First-principles data

Task: estimate the r2SCAN result for lead tin oxide (PbSnO₃) (Pnma).
Answer: theoretical density 8.41 g cm⁻³, E_compound − E_competing phases 92 meV/atom and E_coh per atom 4.47 eV/atom
Experiment gives PbSnO3 (phase not stated) a density of 8.1 g/cm³.

Task: estimate the r²SCAN+rVV10 result for potassium lithium beryllium fluoride (K₂Li₂Be₃F₁₀) (P2/c).
Answer: E_f -3.36 eV/atom

Task: estimate the r²SCAN+D4 result for SbSI (P3m1).
Answer: theoretical density 4.97 g cm⁻³
In the lab, SbSI (Pnma) shows a density of 5.33 g/cm³ (308 K, X-ray).

Task: estimate the r²SCAN+D4 result for CdCN2 (R-3m).
Answer: average volume per atom 13.0 Å³ per atom
Experiment gives CdCN2 (R-3m) a volume of 13.10 Å³/atom (diffraction).

Task: estimate the r²SCAN+rVV10 result for Ca2ZnSiI (R3m).
Answer: net magnetic moment μ 0.00 μB/atom

Q: What does HSE06 give for CsRbP2S6 (Imm2)?
A: The average volume per atom is 31.7 Å³ per atom.

Q: What does PBE0 give for ordered CuIn₀.₅Ga₀.₅Te₂ (I4̄)?
A: The calculated minimum direct band gap is 1.741 eV.
As measured, CuIn0.5Ga0.5Te2 (alloy, I-42d) has a band gap of 1.27 eV (film, optical absorption).

Task: estimate the r2SCAN result for cesium palladium hydride (Cs₃PdH₅) (P4/mbm).
Answer: theoretical density 4.04 g cm⁻³, E_compound − E_competing phases -2 meV/atom and E_coh per atom 2.31 eV/atom

Q: What does PBEsol+DMFT at 600 K with a fixed double counting give for Lu₂Fe₃Co intermetallic (R3̄m) (double counting: fixed, kelvin: 600)?
A: The percentage of magnetic-ion-derived states at the poorer edge of the DMFT gap E_g, reported as 0 if E_g is zero or set by a wide band is 0.0 %.

Q: What does r2SCAN give for Co₂O(PO₄) (I4₁/amd)?
A: The largest site-resolved magnetic moment is 2.68 μ_B, the saturation magnetisation μ_0M_s is 0.00 T, the abs((N_↑ − N_↓)/(N_↑ + N_↓)) at E_F is 0.0 % and the magnetic energy difference ΔE = E_other − E_FM (lowest-energy other order) is -122 meV per magnetic atom.

Q: What does PBEsol, from the optical spectrum give for SrTl₄ intermetallic (I4/m) (wavelength: 800, thickness: 10)?
A: The intraband plasma energy ħω_p is 5.32 eV.

Q: What does r²SCAN+U give for lanthanum nickel cobalt oxide (La₂NiCoO₆) (R3̄)?
A: The theoretical density is 7.12 g cm⁻³ and the E_compound − E_competing phases is -12 meV/atom.